Computed values

MgPd9Cu2 in P4/mmm, Ag_Cu defect, 1 in every 8 substituted
functional: DFT-PBEsol
density of states within about 0.4 eV of the Fermi level: 0.898 states/eV per atom

Cr6CN2 in P-31m, dilute limit of Cu doping
functional: DFT-r2SCAN
remark: it replaces Cr; with a chemical potential of 0.0 eV for the replaced atom
heat of solution from its element: 1.14 eV

CsEu2I5 in P21/c
functional: r²SCAN+rVV10
volume: 40.4 Å³/atom

In5As3S3 in Cm, (001) facet
functional: DFT-r2SCAN
remark: may be polar
surface energy: 0.61 J/m2

Al2GeTe in I-42d
functional: HSE06 + SOC
undoped Seebeck coefficient (a, 900 K): -170 μV/K
undoped Seebeck coefficient (c, 900 K): -17 μV/K

Mg7Sn5 in C2/m
functional: DFT-r2SCAN
electrons per atom (filled shells, Sn 5s): 1.7
band centre from the Fermi level (filled shells, Sn 5s): -7.42 eV
electrons per atom (filled shells, Sn 5p): 3.9
band centre from the Fermi level (filled shells, Sn 5p): -2.38 eV

Ba2Mg6Si2Ge in Cm
functional: DFT-r2SCAN
volume: 26.0 Å³/atom

NbTaSi2C4 in P3m1
functional: r²SCAN+SOC
density of states within about 0.2 eV of the Fermi level: 0.349 states/eV per atom

In2CuO4 in I4/mmm
functional: DFT-HSE06
density of states within about 0.2 eV of the Fermi level: 0.152 states/eV per atom

Sr4PdAg in C2/c
functional: DFT-r2SCAN
nearest neighbours (Sr–Pd): 3.12 Å
nearest neighbours (Sr–Ag): 3.27 Å

NaSn(HPO4)F in Pnma
functional: r²SCAN+rVV10
hole density of states mass: 2.5 m_e
effective density of valence states at 300 K: 9.9e+19 per cm³
distance to the next valence band: 0.00 eV

magnesium orthotellurate (Mg3TeO6) in R3, at a temperature of 300 K
functional: DFT-r2SCAN
lattice thermal conductivity (a): 11 W/(m K)
lattice thermal conductivity (b): 11 W/(m K)
lattice thermal conductivity (c): 11 W/(m K)

NbRuRhPt in Pmmm
functional: DFT-r2SCAN
states at the Fermi level per eV per atom of its element (Nb 4d): 0.22
states at the Fermi level per eV per atom of its element (Ru 4d): 0.67
states at the Fermi level per eV per atom of its element (Rh 4d): 0.49
states at the Fermi level per eV per atom of its element (Pt 5d): 0.27

Heusler ScPd2Al in Fm-3m, Si_Al defect, 1 in every 8 substituted
functional: PET-MAD-S 1.6 (machine-learned potential)
substitution energy: 0.59 eV

face-centered cubic rubidium
functional: DFT-r2SCAN
mean Bader charge (Rb): 0.04 e

CaSnS2 in P21/m
functional: r²SCAN + SOC
remark: The undoped crystal's own electrons and holes change the coefficient by 10 μV/K or more up to 10¹⁸ per cm³ at 900 K, and the second set's often at heavier doping and lower temperature too. Those values hang on the gap, and on giving electrons and holes the same relaxation time. r2SCAN usually makes a gap too narrow. HSE06 gives these bands a gap of 0.81 eV
undoped Seebeck coefficient (third, 300 K): -1019 μV/K
undoped Seebeck coefficient (third, 600 K): -607 μV/K
undoped Seebeck coefficient (third, 900 K): -468 μV/K

AgRu2(P2O7)2 in P-1, at 600 K
functional: DFT-r2SCAN
cubic forces at classical thermal displacements percent of harmonic: 19
four phonon percent of heat carrying phonons scattering: 31
tunnelling percent of conductivity: 46

orthorhombic lanthanum yttrium oxide in Pnma
functional: an estimate of Ce³⁺'s light (r²SCAN+U ΔSCF and a learned potential's force constants)
estimated Stokes shift of Ce³⁺: 0.34 eV
estimated width of each of Ce³⁺'s two emission bands at 300 K: 230 meV

Mn2Co3Au3 in Pmmm
functional: SOGGA11
formation energy: 0.00 eV/atom

Cu4Al in I4/m
functional: DFT-r2SCAN
quadrupole coupling size (Al): 0.968 MHz
highest NQR line (Al): 0.290 MHz

Pb2SnSiP4 in I-4
functional: DFT-r2SCAN
volume: 25.0 Å³/atom

orthorhombic ytterbium orthoaluminate, at a temperature of 600 K
functional: DFT-r2SCAN
frequency below which heat is carried (50%): 71 cm-1
frequency below which heat is carried (90%): 393 cm-1

USeI in Pmmn
functional: r²SCAN+rVV10
nearest neighbours (U–Se): 2.93 Å
nearest neighbours (U–I): 3.14 Å

ScNiAs in F-43m
functional: DFT-r2SCAN
electron density of states mass: 3.8 m_e
effective density of conduction states at 300 K: 1.9e+20 per cm³
distance to the next conduction band: 1.59 eV
hole mass: 0.38 m_e
hole density of states mass: 1.2 m_e
effective density of valence states at 300 K: 3.1e+19 per cm³

Ca2ZnO3 in Cmc21, p-type transport
functional: r²SCAN + SOC
Seebeck coefficient at 900 K (doping 1e+18 per cm³): 831 μV/K
Seebeck coefficient at 900 K (doping 1e+19 per cm³): 633 μV/K
Seebeck coefficient at 900 K (doping 1e+20 per cm³): 434 μV/K
Seebeck coefficient at 900 K (doping 1e+21 per cm³): 234 μV/K

BaSbSe2F in P-1
functional: r²SCAN + SOC
remark: The undoped crystal's own electrons and holes change the coefficient by 10 μV/K or more up to 10¹⁸ per cm³ at 900 K, and the second set's often at heavier doping and lower temperature too. Those values hang on the gap, and on giving electrons and holes the same relaxation time. r2SCAN usually makes a gap too narrow. HSE06 gives these bands a gap of 1.77 eV
undoped Seebeck coefficient with scattering by density of states (900 K): -766 μV/K

In3GaAl2Sb6 in Pmm2, Ge_Sb defect (site 3 of 4), 1 in every 24 substituted
functional: DFT-r2SCAN
remark: doubtful
substitution energy: 0.83 eV

Zr3CBi in Cmcm, gap: HSE06
functional: PBEsol, with independent particles
thickness for an optical density of 3 at 193 nm: 43 nm
film's refractive index n at 193 nm: 1.76
film's extinction coefficient k at 193 nm: 2.47

Se-S-Sb-Ge glass (23 at.% S, 21 at.% Sb and 16 at.% Ge, balance Se)
functional: r²SCAN+rVV10
remark: a learned potential made the glass; this method failed its lab check; its conductivities tend to be low
Allen-Feldman thermal conductivity (100 K): 0.135 W/(m K)
Allen-Feldman thermal conductivity (150 K): 0.145 W/(m K)
Allen-Feldman thermal conductivity (200 K): 0.150 W/(m K)
Allen-Feldman thermal conductivity (250 K): 0.152 W/(m K)
Allen-Feldman thermal conductivity (400 K): 0.155 W/(m K)
Allen-Feldman thermal conductivity (500 K): 0.156 W/(m K)

AlInSe2 in P4/mmm, 1/1 superlattice
functional: DFT (LDA)
volume: 21.9 Å³/atom

Mo(S0.936O0.064)2 in R3m, randomly mixed alloy
functional: r²SCAN+rVV10
formation energy: -1.04 eV/atom

SmCuSn in P63mc, electron transport
functional: r²SCAN + SOC
remark: The undoped crystal's own electrons and holes change the coefficient by 10 μV/K or more up to 10²¹ per cm³ at 300 K, up to 10²¹ at 600 K and up to 10²¹ at 900 K, and the second set's often at heavier doping and lower temperature too. Those values hang on the overlap, and on giving electrons and holes the same relaxation time. r2SCAN can close a real gap. In the DFT code and without spin-orbit coupling, HSE06 gives these bands no gap
Seebeck coefficient at 900 K (doping 1e+18 per cm³): -33 μV/K
Seebeck coefficient at 900 K (doping 1e+19 per cm³): -33 μV/K
Seebeck coefficient at 900 K (doping 1e+20 per cm³): -36 μV/K
Seebeck coefficient at 900 K (doping 1e+21 per cm³): -45 μV/K